Computed values

formula & space group & case & functional & remark & result & measured \\
\hline
MgSnBi2 & I-42d & (110) surface, 14.2 Å film & HSE06 & - & calculated E_gap 0.60 eV & - \\
C8H16N2O6S & C2/c & - & r²SCAN+rVV10 & - & average atomic basin volume of carbon from Bader analysis 8.6 Å³; average atomic basin volume of hydrogen from Bader analysis 3.5 Å³; average atomic basin volume of oxygen from Bader analysis 17.0 Å³; average atomic basin volume of nitrogen from Bader analysis 12.8 Å³; average atomic basin volume of sulfur from Bader analysis 23.2 Å³ & - \\
PuVCl5 & P21/m, no. 11 & - & r²SCAN+U+rVV10 & - & E above hull 49 meV atom⁻¹; mass per unit volume 4.36 g/cm3; ΔHf (incl. SOC) -2.021 eV per atom & - \\
Ca2CdNSb & P4/mmm & on the lattice of Ca2ZnNSb & HSE12 & without LO-TO splitting & maximum zone-center phonon frequency (no LO-TO splitting) 794 cm^-1 & - \\
Pd(001) on CaMoO4(001) (scheelite structure) & - & - & r²SCAN+rVV10 & this method failed a lab check: a work of adhesion's change between two substrates & interfacial work of separation 0.850 J/m²; work of adhesion (capped at twice the metal surface energy) 0.848 J/m²; contact angle (CA) 127 deg & - \\
AgP15 & P-1 & at 300 K & r²SCAN+rVV10 & - & 50% thermal conductivity accumulation frequency 132 cm^-1; 90% thermal conductivity accumulation frequency 227 cm^-1 & - \\
InAl5As4Sb2 & P3m1, no. 156 & - & SOGGA & - & GH 27.59 GPa; VRH-averaged elastic modulus E 72.06 GPa; elastic stiffness coefficient c11 99.05 GPa; elastic stiffness coefficient c12 46.02 GPa; elastic stiffness coefficient c13 36.05 GPa; elastic stiffness coefficient c33 123.7 GPa & - \\
Bi2MgPtO6 & P21/c, no. 14 & conduction electrons & HSE06 with spin–orbit coupling & - & S (600 K, doping 1e+18 cm⁻³) -645 uV/K; S (600 K, doping 1e+19 cm⁻³) -447 uV/K; S (600 K, doping 1e+20 cm⁻³) -256 uV/K; S (600 K, doping 1e+21 cm⁻³) -101 uV/K & - \\
Ge-I & - & Ta interstitial defect (Ta_i) & r²SCAN with HSE06 band edges & - & N_unpaired (q = +1) 0.00; N_unpaired (q = 0) 1 & - \\
chalcopyrite BeGeAs2 & - & - & r²SCAN+rVV10 & - & mass per unit volume 4.90 g/cm3; E_hull (compound itself excluded from the hull) -66 meV atom⁻¹; cohesion energy 3.76 eV per atom & - \\
orthorhombic W2C & - & (111) face, terminated by W over W, W and 2 C & r2SCAN & - & surface energy σ 2.82 J/m² & - \\
MgCu2Ga & P63/mmc, no. 194 & - & r2SCAN & - & imaginary part of the interband dielectric function at 0.5 eV 41; imaginary part of the interband dielectric function at 0.75 eV 16; imaginary part of the interband dielectric function at 1 eV 10; imaginary part of the interband dielectric function at 1.25 eV 8.2; imaginary part of the interband dielectric function at 1.5 eV 12; imaginary part of the interband dielectric function at 2 eV 24 & - \\
rhombohedral barium hexafluorostannate (01-12) deposited on cubic cadmium selenide (110) & - & - & r²SCAN+rVV10 with HSE06 band edges & - & valence band offset (BaSnF6 relative to CdSe) -4.50 eV; conduction band offset (BaSnF6 relative to CdSe) 1.86 eV & - \\
skippenite (Bi2TeSe2) & R-3m, no. 166 & - & HSE06+D3 & - & calculated E_gap 1.04 eV & Bi2TeSe2 (alloy, R-3m): band gap 0.25 eV (ARPES at 10-80 K) \\
Na3Li3HgCl8 & R-3m, no. 166 & - & r2SCAN & - & calculated E_gap 3.06 eV & - \\
Cu16MgGa6ZrB8S32 & P-4, no. 81 & - & r²SCANh & - & calculated SOC-corrected band gap 1.59 eV; mass per unit volume 4.19 g/cm3; E_hull (compound itself excluded from the hull) 29 meV atom⁻¹ & - \\